compound & space group & system & functional & remark & result & lab value \\
\hline
Sn3W8Se19 & P3 & - & r2SCAN & - & E$_{f}$ -0.6 eV/atom & - \\
tetragonal RuIr & No. 123 & - & PBEsol & - & resistivity ρ at 300 K 6 μΩ·cm & - \\
monoclinic NbSe$_{2}$Br$_{2}$ & No. 12 & - & vdW-DF-cx & - & E$_{exfol}$ 16.7 meV/Å² & - \\
hexagonal Ti$_{3}$VWSi$_{3}$ & No. 182 & - & optB88-vdW & - & E$_{f}$ -0.6 eV/atom & - \\
trigonal In(SH)S & No. 156 & - & r2SCAN & - & calculated minimum vertical gap between the valence and conduction bands 2.64 eV & - \\
hexagonal TiMoS$_{4}$ & No. 187 & neutral S antisite on the Mo site, cell size N$_{atoms}$ = 24 & LDA & - & density of states within about 0.4 eV of the Fermi energy 0.387 states/eV per atom & - \\
orthorhombic TaNb$_{3}$Bi$_{4}$ & No. 25 & - & PET-MAD-S 1.6 (machine-learned potential) & without LO-TO splitting & highest Γ-point phonon frequency 228 1/cm & - \\
bcc tantalum & - & +0.75% isotropic strain within the (001) plane & PBEsol & - & density of states within about 0.2 eV of the Fermi energy 1.317 states/eV per atom; ⟨v$_{F}$⟩ 6.064 10⁵ m/s; free-carrier plasma energy averaged over all directions 9.022 eV; bare in-plane plasma frequency ω$_{p}$,ab 8.956 eV; intraband plasma energy for polarisation parallel to the c axis 9.153 eV; directionally averaged resistivity–mean free path product 4.160 10⁻¹⁶ Ω m² & unstrained Ta (Im-3m): plasma energy = 6.2 eV, plasma energy = 7.2 eV (295 K, Drude fit) \\
TiSi2C3 & I-4m2 & -1% biaxial strain in the (001) plane & PBEsol & - & atomic volume 11 Å³/atom & - \\
tetragonal SrLaV$_{2}$O$_{6}$ & No. 82 & - & r²SCAN+U+rVV10 & - & ρ 6.06 g/cm3; ΔE vs. competing phases -5 meV atom⁻¹ & - \\
orthorhombic FeNbBr$_{8}$ & No. 63 & - & r²SCAN+rVV10 & - & ρ 4.19 g/cm3; ΔE vs. competing phases 13 meV atom⁻¹; energy of cohesion 3.22 eV/atom & - \\
monoclinic BaMnFe$_{2}$O$_{6}$ & No. 12 & - & PBE & - & maximum local magnetic moment 3.60 μB; net magnetization 0.25 T; min(E$_{non}$-FM) − E$_{FM}$ -138 meV per magnetic atom & - \\